Measured properties

Gd2Ni17 (P63/mmc, 38 atoms per cell) | lab-measured | conventional cell volume 495.5 Å³
InN (wurtzite, P63mc, Z = 2, 298 K) | lab-measured | conventional cell volume 62.07 Å³
ThCo5 (CaCu5 type, P6/mmm, 6 atoms per cell) | lab-measured | conventional cell volume 86 Å³
CaCO3 (P212121, Z = 4, diffraction) | lab-measured | conventional cell volume 242.3 Å³
CsPr2Ag3Te5 (Cmcm, Z = 4, 293 K, diffraction) | lab-measured | conventional cell volume 1412 Å³
AgCl (Fm-3m, 8 atoms per cell, diffraction) | lab-measured | conventional cell volume 170.6 Å³
NiSb (P63/mmc, Z = 2, diffraction) | lab-measured | conventional cell volume 68.87 Å³
RbC2N3 (Pbcm, 24 atoms per cell, diffraction) | lab-measured | conventional cell volume 433.4 Å³
Tb8CrTe13Cl (Cmc21, Z = 4, 153 K, diffraction) | lab-measured | conventional cell volume 2594 Å³
NaIO3 (Pnma, Z = 4, diffraction) | lab-measured | conventional cell volume 298.9 Å³
BaThO3 (E2_1 (perovskite type), Pm-3m, 5 atoms per cell) | lab-measured | conventional cell volume 90.52 Å³
CuInSe2 (tetragonal, I-42d, 16 atoms per cell) | lab-measured | conventional cell volume 382.1 Å³
TmCd (Pm-3m, Z = 1) | lab-measured | conventional cell volume 49.03 Å³
Sm2Ti2S2O5 (I4/mmm, Z = 2, diffraction) | lab-measured | conventional cell volume 334.9 Å³
Ba3NaIrO6 (R-3c, hexagonal axes, Z = 6, diffraction) | lab-measured | conventional cell volume 1058 Å³
CeRhGe3 (I4mm, 10 atoms per cell) | lab-measured | conventional cell volume 193.6 Å³